* SiSeS [C2/m], electrons as charge carriers: r2SCAN + spin-orbit coupling maximum PF/τ at 300 K 6.7 ×10¹⁰ W/(m K² s), maximum PF/τ at 600 K 17 ×10¹⁰ W/(m K² s), maximum PF/τ at 900 K 32 ×10¹⁰ W/(m K² s)
* Ca6MgGa5 [Cmmm]: r2SCAN Ca 3d contribution to N(E_F) in states per eV per Ca atom 0.34, Ga 4s contribution to N(E_F) in states per eV per Ga atom 0.036, Ga 4p contribution to N(E_F) in states per eV per Ga atom 0.59
* FeGaIrO6 [P-31c]: r2SCAN+U average phonon frequency of the Fe atoms 201 1/cm, average phonon frequency of the Ga atoms 221 1/cm, average phonon frequency of the Ir atoms 206 1/cm, average phonon frequency of the O atoms 467 1/cm
* C12H16CaN12O16Rb2 [C2/m]: r2SCAN+rVV10 E_hull 4 meV/atom, cohesive energy 4.97 eV per atom, D_calc 2.23 g/cc
* ScInW₂N₆ [Pm]: HSE06 wavenumber of the lowest-lying optical phonon at the Brillouin zone centre (negative if imaginary) 57.60 1/cm
* Cmcm ScGe2(010) on P-1 CaGe2O5(010): r2SCAN+rVV10 (remark: this method failed a lab check: work of separation) ideal work of separation (W_sep) 1.74 J/m²
* NiZnGa₄ [P4/mmm]: PBEsol magnetization M 0.00 μB per atom
* Cu3Au-type NbIr₃: r2SCAN 11 component of the elastic stiffness tensor in Voigt notation 567 GPa, 12 component of the elastic stiffness tensor in Voigt notation 225 GPa, 44 component of the elastic stiffness tensor in Voigt notation 266 GPa
* Zn₂Mo₃O₈ [P6₃mc]: RPBE mean atomic volume 11.6 Å³ per atom; vs expt.: volume 11.03 Å³/atom (293 K, diffraction)
* ZnCN₂ (zinc carbodiimide) [R-3m]: r2SCAN electron Fröhlich coupling constant 2.37, polaronic binding energy of a conduction electron 127 meV, e⁻ polaron eff. mass 1.1 m_e, hole Fröhlich parameter α_h 3.13, hole polaron binding energy 168 meV, effective longitudinal optical phonon frequency 52 meV
* ScInN2 [R3m], -1.5% biaxial strain in the (0001) plane: AM05 calculated band gap 1.24 eV
* PrNi2B2C [I4/mmm]: r2SCAN mean on-site interatomic force constant (IFC) for Pr 162 N/m, mean on-site interatomic force constant (IFC) for Ni 148 N/m, mean on-site interatomic force constant (IFC) for B 219 N/m, mean on-site interatomic force constant (IFC) for C 348 N/m
* Na₂MnBr₆ [P2₁/c]: HSE06 calculated band gap 1.07 eV
* CrI3 [C2/m]: r2SCAN+U+rVV10 net magnetic moment of the monolayer 3 μB per formula unit, layer thickness z_max − z_min from atomic coordinates 3.15 angstrom, relaxation strain of the exfoliated layer 0.0 %, interlayer d-spacing of the bulk 6.67 angstrom, shortest interlayer contact 4.14 angstrom
* NdAgAs2 [P4/nmm]: r2SCAN, with independent particles k_film(193 nm) 2.02, 193 nm refractive index (RI) of the film 1.49, thickness needed to block 193 nm light to OD 3 54 nm
* Zr₃GeC₂ [P6₃/mmc]: r2SCAN modulus of elasticity in shear 116 GPa, elastic modulus 284 GPa, Poisson's ratio σ 0.22, D_calc 6.64 g/cc, bulk modulus under hydrostatic loading 171 GPa, universal elastic anisotropy index 0.02
* Rb₆Si₁₀O₂₃ [Amm2]: r2SCAN (remark: signs depend on the cell's orientation) Pockels tensor component r42 1.64 pm/V, Pockels tensor component r33 -1.40 pm/V, Pockels tensor component r23 1.21 pm/V, Pockels tensor component r51 -0.30 pm/V, Pockels tensor component r13 -0.17 pm/V
* Ca₃N₂ (tricalcium dinitride) [P-3m1], biaxially strained by -2.4% in the (10-10) plane: SOGGA wavenumber of the lowest-lying optical phonon at the Brillouin zone centre (negative if imaginary) 117.1 1/cm
* Sc₃ZnAl₂ [P4/mmm]: r2SCAN worst-axis resistivity scaling figure of merit ρ_0 × λ 27.9 ×10⁻¹⁶ Ω m²
* Ni₃B (trinickel boride) [Pnma]: PBEsol ΔH_f -0.30 eV per atom; vs expt.: formation enthalpy -88.9 kJ/mol (orthorhombic, 298 K)
* K₃Bi₂(PO₄)₃ [C2/c]: r2SCAN electron density-of-states effective mass 2.9 m_e, electron effective density of states (Nc) at 300 K 1.2e+20 cm⁻³, energy separation between the two lowest conduction bands 0.00 eV, hole effective mass m_p* 6.1 m_e, DOS effective mass m*_DOS (holes) 7.4 m_e, effective valence band density of states (300 K) 5.1e+20 cm⁻³
* Sr₃Mg₂Al₇ [R-3m]: r2SCAN incompressibility 51 GPa
* Cu2GaAlO4 [P-3m1]: r2SCAN with HSE06 band edges p-type limit of E_F − E_V -0.74 eV
* Fm-3m CoSi2(111) on P63/mmc BN(0001): r2SCAN+rVV10 (remark: this method failed a lab check: work of separation) ideal work of separation (W_sep) 0.37 J/m²
* Sc₂SnSb [Cmcm]: HSE06 with spin-orbit coupling SOC-induced band gap narrowing (HSE06) 0.00 eV, E_g (HSE06, no SOC) 0.00 eV
* ordered W₀.₈₇₅Mo₀.₁₂₅ [R-3m]: r2SCAN phonon free energy at 50 K 31 meV/atom, phonon free energy at 100 K 28 meV/atom, phonon free energy at 200 K 11 meV/atom, phonon free energy at 298 K -17 meV/atom, phonon free energy at 600 K -145 meV/atom, phonon free energy at 1000 K -375 meV/atom
* calcioaravaipaite (Ca₂PbAlF₉): r2SCAN + spin-orbit coupling valence-band spin splitting Δ_v 0.00 meV, coefficient α of the SOC-induced valence-band spin splitting 0.00 eV Å, magnitude of the conduction-band spin splitting 0.00 meV, linear spin-splitting coefficient of the conduction band 0.00 eV Å
* beta-caesium lead bromide, biaxially strained by +1.2% in the (001) plane: r2SCAN calculated band gap 2.28 eV
* Ir₉In₅B₄ [P-62m]: r2SCAN density of states at the Fermi level with spin-orbit coupling 0.35 per eV per atom
* KNa₂P [Pmmn]: r2SCAN+rVV10 ΔH_f -0.41 eV per atom
* Rb₂PtBr₄ [I4/mmm]: r2SCAN+rVV10 electron density-of-states effective mass 2.4 m_e, electron effective density of states (Nc) at 300 K 9.1e+19 cm⁻³, energy separation between the two lowest conduction bands 3.34 eV, hole effective mass m_p* 8.1 m_e, DOS effective mass m*_DOS (holes) 9.4 m_e, effective valence band density of states (300 K) 7.3e+20 cm⁻³
* Ca2PbUS6 [R3]: r2SCAN+rVV10 splitting of the top two valence bands 0.77 eV